Simulation summary

Calculations on rhombohedral SrZnCr₂O₈ (R3̄, no. 148) with DFT-HSE06 yield a calculated least direct gap of 4.09 eV and a calculated band gap with spin-orbit coupling of 4.05 eV.

With DFT-HSE06, we obtain for hexagonal LiNbO₂ (P6₃/mmc, no. 194) a calculated least direct gap of 2.41 eV and a calculated band gap with spin-orbit coupling of 2.34 eV.

Calculations on orthorhombic LiMnIn₂Cl₅ (Cmc2₁, no. 36) with DFT-HSE06 yield a calculated least direct gap of 2.59 eV.

With DFT-HSE06, we obtain for tetragonal MgFeAlO₄ (P4₁22, no. 91) a calculated least direct gap of 3.45 eV.

With DFT-HSE06, we obtain for trigonal CsMo₃O₈ (P3̄m1, no. 164) a calculated least direct gap of 2.40 eV.

With DFT-HSE06, we obtain for monoclinic Na₃Pd₃RhO₈ (C2/m, no. 12) a calculated least direct gap of 1.45 eV, a calculated band gap with spin-orbit coupling of 0.92 eV and a calculated least direct gap with spin-orbit coupling of 1.41 eV.

With DFT-HSE06, we obtain for Li3LaSb2 (P-3m1) a calculated least direct gap of 1.14 eV, a calculated band gap with spin-orbit coupling of 0.26 eV and a calculated least direct gap with spin-orbit coupling of 0.99 eV.

With DFT-HSE06, we obtain for trigonal Cs₃Ca₂InCl₉ (P3̄m1, no. 164) a calculated least direct gap of 1.21 eV.

With GW (G0W0@r²SCAN), we obtain for Sr2Pt3O8 (R-3m) a calculated least direct gap of 2.76 eV, a quasiparticle weight at valence top of 0.75, a quasiparticle weight at conduction bottom of 0.76, a calculated band gap with spin-orbit coupling of 2.66 eV and a calculated least direct gap with spin-orbit coupling of 2.83 eV.

Calculations on monoclinic Ti₂Rh₂BiSb (Pm, no. 6) with DFT-HSE06 yield a calculated least direct gap of 1.35 eV, a calculated band gap with spin-orbit coupling of 1.28 eV and a calculated least direct gap with spin-orbit coupling of 1.28 eV.

Calculations on triclinic Li₄CoFeO₆ (P1, no. 1) with DFT-HSE06 yield a calculated least direct gap of 2.07 eV.

With DFT-HSE06, we obtain for monoclinic Ba₂TeO₅ (C2, no. 5) a calculated least direct gap of 4.61 eV, a calculated band gap with spin-orbit coupling of 4.10 eV and a calculated least direct gap with spin-orbit coupling of 4.61 eV.

Calculations on monoclinic K₂TiH₂F₈ (P2₁/c, no. 14) with DFT-HSE06 yield a calculated least direct gap of 7.03 eV and a calculated band gap with spin-orbit coupling of 7.02 eV.

With r²SCAN+U, we obtain for hexagonal CaFe₄V₂O₁₂ (P6₃/mmc, no. 194) a calculated least direct gap of 2.13 eV.

Calculations on orthorhombic Ag₂BeSiSe₄ (Pmn2₁, no. 31) with DFT-HSE06 yield a calculated least direct gap of 1.85 eV.

Calculations on alpha-As2Te3 (C2/m) with RPBE (remark: it relaxed far from the starting structure) yield a calculated least direct gap of 0.60 eV. Measurements on As2Te3 (C2/m) find a band gap of 1.0 eV (monoclinic, 0 K).

Calculations on double perovskite Nd₂CoMnO₆ with DFT-HSE06 (remark: 4f levels left out) yield a calculated least direct gap of 3.00 eV.

Calculations on monoclinic CsUO₃Br (P2₁/m, no. 11) with DFT-HSE06 yield a calculated least direct gap of 3.61 eV, a calculated band gap with spin-orbit coupling of 3.08 eV and a calculated least direct gap with spin-orbit coupling of 3.08 eV.

Calculations on triclinic C₁₇H₁₅N₃OS (P1̄, no. 2) with DFT-HSE06 yield a calculated least direct gap of 2.80 eV and a calculated band gap with spin-orbit coupling of 2.74 eV.

With r²SCAN+rVV10, we obtain for C12H12F6N4Si (P-1) a calculated least direct gap of 3.77 eV.

With DFT-HSE06, we obtain for rhombohedral Rb₃Y₃HfS₈ (R3̄m, no. 166) a calculated least direct gap of 2.90 eV, a calculated band gap with spin-orbit coupling of 2.85 eV and a calculated least direct gap with spin-orbit coupling of 2.85 eV.

With DFT-HSE06, we obtain for monoclinic Na₂SnO₃ (C2/c, no. 15) a calculated least direct gap of 4.45 eV, a density of 4.88 g/cm³ and an energy above competing phases of -91 meV/atom. In experiments on it, the band gap is 4.2 eV (powder, diffuse reflectance at room temperature).

With DFT-r2SCAN, we obtain for ThZrN2Te (P21/m) a calculated least direct gap of 2.08 eV and a calculated band gap with spin-orbit coupling of 1.43 eV.

With r²SCAN+U, we obtain for monoclinic Tl₄Ni₇(PO₄)₆ (Cm, no. 8) a calculated least direct gap of 3.47 eV and a calculated band gap with spin-orbit coupling of 3.33 eV.